Simulation summary

1. Li3BiS3 in R3c, No. 161, in the unit cell of Li3BiSe3: PBEsol static dielectric constant 11.7
2. Ni6InAs in P4/mmm, No. 123, neutral In antisite on the As site (In(As)), 32 atoms per supercell, pure elements as reference: PBE formation energy 0.87 eV
3. Si knock-on atom in germanium strained by +2%: VASP (LDA) displacement threshold 6.35 eV, barrier against return 0.362 eV, pair's relaxation volume -0.176 Å³
4. RuIrAgCu in P3m1, No. 156: PBEsol lowest optical phonon at the zone centre (negative if imaginary) 58.66 cm⁻¹, resistivity from phonons at 300 K (in the basal plane) 12.00 μΩ cm, resistivity from phonons at 300 K (along c) 16.57 μΩ cm, electron-phonon coupling constant λ 0.401, electrons' mean free path at 300 K 6.691 nm
5. cristobalite-like BPO4: PBEsol lowest optical phonon at the zone centre (negative if imaginary) 222.9 cm⁻¹, mean lattice thermal conductivity at 300 K 48.06 W/(m K), lattice thermal conductivity across the c axis at 300 K 50.69 W/(m K), lattice thermal conductivity along the c axis at 300 K 42.80 W/(m K), mean lattice thermal conductivity at 300 K with a single isotope of each element 48.27 W/(m K)
6. Li4SiO4 in P42/m: r2SCAN magnetic moment 0.00 μB per atom
7. AgO in Fm-3m: r2SCAN root-mean-square Fermi velocity 5.75 10⁵ m/s
8. PtSn4 in Ccce, No. 68: rev-vdW-DF2 calculated band gap 0.00 eV; vs experimental value: band gap = 0 eV (orthorhombic PtSn4 type, metallic, no gap)